YTa2CrC4 (yttrium tantalum chromium carbide) (Cmcm, #63)
functional: r2SCAN
site-averaged Cr spin moment (incl. induced contributions): 0.76 Bohr magnetons

IrCo5 (P-62m), (10-10) surface, 3.8 Å film
functional: PBEsol+DMFT
highest long-lived on-site d-electron moment in the paramagnetic (PM) phase: 1.537 Bohr magnetons
largest instantaneous d-electron local moment: 1.863 Bohr magnetons
quasiparticle mass renormalisation: 4.368

zinc-blende GeSi, substitutional Fe on the Ge site, in the growth that favours it most
functional: r²SCAN with HSE06 band edges
remark: further charges may be stable
formation energy with the Fermi level at midgap: 3.05 eV

RbKPb2Cl6 (rubidium potassium lead chloride) (Amm2, #38)
functional: r²SCAN+rVV10
energy above the ground-state hull: 63 meV atom⁻¹
E_coh: 3.34 eV/atom
calculated density: 3.77 g cm⁻³
formation energy with SOC: -1.692 eV/atom

BiIr4S8 (bismuth iridium sulfide) (C2/m, #12)
functional: r2SCAN
interband ε2 at 0.5 eV: 0.02
interband ε2 at 0.75 eV: 0.90
interband ε2 at 1 eV: 2.0
interband ε2 at 1.25 eV: 3.2
interband ε2 at 1.5 eV: 5.3
interband ε2 at 2 eV: 11

potassium beryllium phosphate (KBePO4) (Pna21, #33), substitutional Cl on the O site, site 4a at 0.25 0.04 0.23, in the growth that favours it most
functional: r²SCAN with HSE06 band edges
remark: further charges may be stable
defect formation energy at the valence band maximum (q = +1): -1.26 eV
defect formation energy at the valence band maximum (q = 0): 3.29 eV
defect formation energy at the valence band maximum (q = -1): 7.79 eV

TiFe4Si2 (titanium iron silicide) (P42/mnm, #136)
functional: r2SCAN
cell volume per atom: 12.7 Å³/atom

Co4Ca2Si2GeSb (Amm2, #38)
functional: SCAN+rVV10
calculated band gap: 0.00 eV

SrLa2TiO6 (strontium lanthanum titanium oxide) (R-3, #148)
functional: PBEsol
static k value: 39.4

YMoN3 (yttrium molybdenum nitride) (C2/c, #15)
functional: r²SCAN with the gap of HSE06, with independent particles
largest principal static electronic refractive index n(0): 2.73
E0 (Wemple-DiDomenico model): 5.6 eV

BaFeSi3 (barium iron silicide) (I4mm, #107)
functional: HISS
calculated band gap: 0.00 eV

CdRb2SbH (P21/m, #11), substitutional Al on the Cd site, 1 in 6
functional: r2SCAN
net spin magnetic moment per cell: 1 Bohr magnetons
maximum atom-resolved spin moment: 0.048 Bohr magnetons

CaCu2Sn2 (C2/m)
functional: r2SCAN
per-axis rms displacement of Ca atoms from equilibrium at 0 K: 0.058 Å
per-axis rms displacement of Cu atoms from equilibrium at 0 K: 0.046 Å
per-axis rms displacement of Sn atoms from equilibrium at 0 K: 0.039 Å

RbTlPdCl4 (rubidium thallium palladium chloride) (Pmmm, #47)
functional: r²SCAN+rVV10
dNN(Pd–Cl): 2.32 Å
dNN(Tl–Cl): 3.27 Å
dNN(Rb–Cl): 3.31 Å

ZrTeS2 (P21/m, #11)
functional: HSE06
calculated monolayer energy gap: 0.79 eV

Li5TaO5 (lithium tantalum oxide) (C2/m, #12), mobile holes (h⁺)
functional: HSE06 with spin–orbit coupling
peak τ-scaled power factor σS²/τ at 300 K: 31 ×10¹⁰ W/(m K² s)
peak τ-scaled power factor σS²/τ at 600 K: 55 ×10¹⁰ W/(m K² s)
peak τ-scaled power factor σS²/τ at 900 K: 65 ×10¹⁰ W/(m K² s)

V-Pd-Ag compound VPd2Ag (P4/mmm, #123)
functional: LDA
near-Fermi-level density of states (DOS, window half-width ≈ 0.2 eV): 0.908 states/eV per atom
average Fermi velocity: 3.514 10⁵ m/s
Voigt–Reuss–Hill shear modulus: 71.73 GPa
polycrystalline Young's modulus (Hill): 191.9 GPa
elastic stiffness constant C11: 328.7 GPa
elastic stiffness constant C12: 109.4 GPa

Sr-Ca-Ni compound SrCaNi3 (P3m1, #156)
functional: r²SCAN+rVV10
calculated band gap: 0.00 eV

aluminum phosphate (AlPO4) (C2, #5)
functional: r2SCAN
calculated band gap of the nonpolar reference structure: 6.18 eV

Ca-In-Ga compound Ca2InGa2 (C2/m, #12)
functional: r2SCAN
plasma frequency ωp: 3.10 eV
vF,rms: 5.10 ×10⁵ m/s
ρ0λ product: 27.7 ×10⁻¹⁶ Ω m²
minimum plasma frequency: 2.34 eV
largest principal value of ωp: 3.88 eV
best-axis ρλ: 17.4 ×10⁻¹⁶ Ω m²

DyAgSe2 (dysprosium silver selenide) (P212121, #19)
functional: r2SCAN
formation enthalpy: -1.43 eV/atom

Sc2PtGe2 (scandium platinum germanide) (P4/mbm, #127)
functional: r2SCAN
optical dielectric constant (real part, 633 nm): 9.2
Im(ε) at 633 nm: 15

BaCe2MnS5 (barium cerium manganese sulfide) (I4/mcm, #140)
functional: r2SCAN
cell volume per atom: 24.1 Å³/atom
experiment: volume 24.13 Å³/atom (diffraction)

Cs2CePmS4 (cesium cerium promethium sulfide) (P2/m, #10)
functional: r²SCAN+rVV10
DOS effective mass md* of the conduction band: 0.74 m₀
effective DOS Nc (T = 300 K): 1.6e+19 per cm³
CB1–CB2 separation within the CBM spin channel: 0.01 eV
spin splitting between the conduction band edges: 0.05 eV
mdh*: 14 m₀
effective density of states in the valence band at 300 K: 1.2e+21 per cm³